r²SCAN+rVV10 predicts that R3m BaTiO3(11-20) on F-43m ZnSe(110) has a work of interfacial separation of 1.04 J m⁻², a smallest cross-interface atomic separation of 2.01 angstrom and a dipole-induced potential shift at the interface of -1.98 eV.
r²SCAN+U+rVV10 predicts that Si₂Te (P1̄, no. 2) has a calculated density of 3.98 g/cc and an E_compound − E_competing phases of 257 meV atom⁻¹.
r²SCAN gives the (121) surface of FePd4 (I4/m) a work function Φ of 4.91 eV.
r²SCAN predicts that Mg₂Ni₃Sn₃ (P6₃/mcm, no. 193) has a Vzz(Mg) of -0.24 ×10²¹ V/m², a Mg quadrupolar asymmetry parameter ηQ of 0.00, a magnitude of CQ(Mg) of 1.16 MHz, a highest-frequency Mg NQR line of 0.349 MHz, a Vzz(Ni) of -1.73 ×10²¹ V/m² and a Ni quadrupolar asymmetry parameter ηQ of 0.81.
r²SCAN+rVV10 predicts that orthorhombic Nb₅B₆(010)/tetragonal LuVO₄(110) (remark: this method failed a lab check: work of separation) has a work of interfacial separation of 2.42 J m⁻².
r²SCAN+U predicts that Sr₅BiNi₂O₁₀ (I4/mmm, no. 139) has a density of states at the Fermi energy of 0.15 per eV per atom.
evGW0@r²SCAN gives CsAgCdTe₂ (I4̄m2, no. 119) a theoretical band gap of 2.12 eV.
r²SCAN predicts that TmRuSi (Pnma) has a pressure derivative of the highest mode frequency of 3.7 cm-1/GPa, a Gruneisen parameter of the highest phonon mode of 1.52, a minimum phonon Gruneisen parameter with a low-frequency cutoff of 50 cm-1 of 1.2 and a bulk modulus B of 148 GPa.
r²SCAN predicts that PdPtGa2 (P-3m1) has a V/N of 16.8 Å³ per atom.
r²SCAN predicts that ZrSi2O6 (C2/c) has an energy above the convex hull of 58 meV atom⁻¹, an energy of cohesion of 6.79 eV atom⁻¹ and a calculated density of 3.50 g/cc.
r²SCAN predicts that orthorhombic TiNiSi has a V/N of 12.9 Å³ per atom. As measured, TiNiSi (Pnma) has a volume of 13.19 Å³/atom (diffraction).
r²SCAN gives MoSi2-type Au₂Al (I4/mmm, no. 139) a calculated density of 14.22 g/cc, an E_compound − E_competing phases of 18 meV atom⁻¹, an energy of cohesion of 3.79 eV atom⁻¹ and a N(EF) of 0.22 per eV per atom.